First-principles data

| crystal | space group | case | method | remark | average volume per atom [A^3/atom] | expt. |
|---|---|---|---|---|---|---|
| HfOsGe | P-62m | - | DFT-r2SCAN | - | 16.3 | - |
| scheelite-type YVO4 | I41/a | -3% biaxial strain in the (100) plane | rev-vdW-DF2 | - | 11.5 | unstrained YVO4 (I41/amd): volume 13.28 Å³/atom (diffraction) |
| BaNp4O12 | C2/m, no. 12 | - | DFT-r2SCAN | - | 17.6 | - |
| Nb4C3N | P2/c | - | DFT-r2SCAN | - | 11.2 | - |
| PdAu2F5 | C2/m, no. 12 | - | SevenNet-l3i5 (machine-learned potential) | doubtful: it relaxed to a cell whose proportions differ from the given one's by over 8% | 18.6 | - |
| C15H10O2 | P-1, no. 2 | at 2 GPa | HSE06+D3(BJ) | - | 8.4 | C15H10O2 (P-1) at ambient pressure: volume 9.78 Å³/atom (296 K, diffraction) |
| Cu6Si2O7 | C2/m, no. 12 | - | MACE-MPA-0 (machine-learned potential) | - | 11.8 | - |
| Pd2Pt2Cu | R-3m, no. 166 | - | DFT-r2SCAN | - | 14.6 | - |
| VAu6Li | P4/mmm, no. 123 | - | MACE-MPA-0 (machine-learned potential) | - | 17.3 | - |
| AgIn2Br7 | R-3m, no. 166 | - | SevenNet-0 (machine-learned potential) | - | 30.6 | - |
| CsTlIn2I4 | P2/m | -1% uniaxial strain along [010] | SevenNet-l3i5 (machine-learned potential) | - | 47.8 | - |
| C28H32B2N8O2S4U | P-1, no. 2 | - | r²SCAN+rVV10 | - | 10.4 | - |
| Mg2La2Au2Si3Ge | C2, no. 5 | - | vdW-DF2 | - | 22.3 | - |
| K2UGeTe4 | P2/m | - | r²SCAN+rVV10 | - | 34.6 | - |
| NbZn6Sn | P4/mmm | - | optB88-vdW | - | 17.0 | - |
| Sn5C3Ge2 | I-4m2, no. 119 | - | HISS | - | 19.9 | - |
| TiCoNiAl | F-43m, no. 216 | - | DFT-r2SCAN | - | 12.6 | - |
| Pt2AgAu | P2/m | -1% biaxial strain in the (001) plane | DFT-HSE06 | - | 15.9 | - |
| Sr2LaZn | P4mm, no. 99 | - | DFT-r2SCAN | - | 39.3 | - |
| Sc4SbTe4 | C2/m, no. 12 | - | DFT-HSE06 | - | 27.7 | - |
| Ta2NiAs | P2_1/m, no. 11 | +1% biaxial strain in the (100) plane | DFT-r2SCAN | - | 15.3 | - |
| AuCu2Al | P4/mmm, no. 123 | - | MACE-MPA-0 (machine-learned potential) | - | 14.0 | - |
| CrTeI | P4_12_12, no. 92 | - | r²SCAN+rVV10 | - | 29.3 | - |
| Y6CSe2S3 | C2/m, no. 12 | - | DFT-r2SCAN | - | 21.6 | - |